The ionization potential of the nitrogen atom is 1402 kJ/mol. What is the ionization potential of iodine? It is 1008 kJ/mol.